## VMnCo2 in Fm-3m, No. 225
r²SCAN results
cell volume per atom: 12 A^3/atom

## KNb(PO4)2 in C2/c, No. 15
r²SCAN results
cell volume per atom: 14 A^3/atom
experiment: KNb(PO4)2 (P21/c): volume 14.96 Å³/atom (diffraction)

## LaPt3AuB in P6/mmm
r²SCAN results
cell volume per atom: 17 A^3/atom

## CdAlGaSe3Te in P1, No. 1
PET-MAD-S 1.6+D3(BJ) (machine-learned potential) results
cell volume per atom: 27 A^3/atom

## CdHgZn2Te4 in Pm, No. 6, -1.2% biaxial strain in the (001) plane
PET-OMat-S (machine-learned potential) results
cell volume per atom: 33 A^3/atom

## Bi2FeSnO6 in P21/c
r²SCAN+U results
cell volume per atom: 13 A^3/atom

## Ti3Si5Ge in C2, No. 5, -1.5% uniaxial strain along [100]
r²SCAN results
cell volume per atom: 14 A^3/atom

## carbon bisulfide in P42/mnm, No. 136
rVV10 results
cell volume per atom: 26 A^3/atom

## zinc monoxide in P4/nmm, No. 129
r²SCAN+rVV10 results
cell volume per atom: 11 A^3/atom
experiment: ZnO (P63mc): volume 11.90 Å³/atom (298 K, diffraction)

## La2ZnCdSi2 in Imm2, No. 44, 1 + 1 superlattice
GGA-PBEsol results
cell volume per atom: 23 A^3/atom

## Sr3Ni6As4P2 in Immm, No. 71
r²SCAN results
cell volume per atom: 17 A^3/atom

## Sr2Se7O16 in P1, No. 1
GGA-PBEsol results
cell volume per atom: 17 A^3/atom

## C9H5N in P-1, No. 2
PET-OMAD-S+D3(BJ) (machine-learned potential) results
cell volume per atom: 10 A^3/atom
experiment: volume 11.57 Å³/atom (173 K, diffraction)

## Ba2RuPbS6 in P4/mmm, No. 123, at 4 GPa
MACE-MPA-0 (machine-learned potential) results
cell volume per atom: 24 A^3/atom

## SrAm2Ti2O7 in I4/mmm, No. 139
r²SCAN+U results
cell volume per atom: 13 A^3/atom

## Ba4SnSbO in Cmcm
r²SCAN+rVV10 results
cell volume per atom: 36 A^3/atom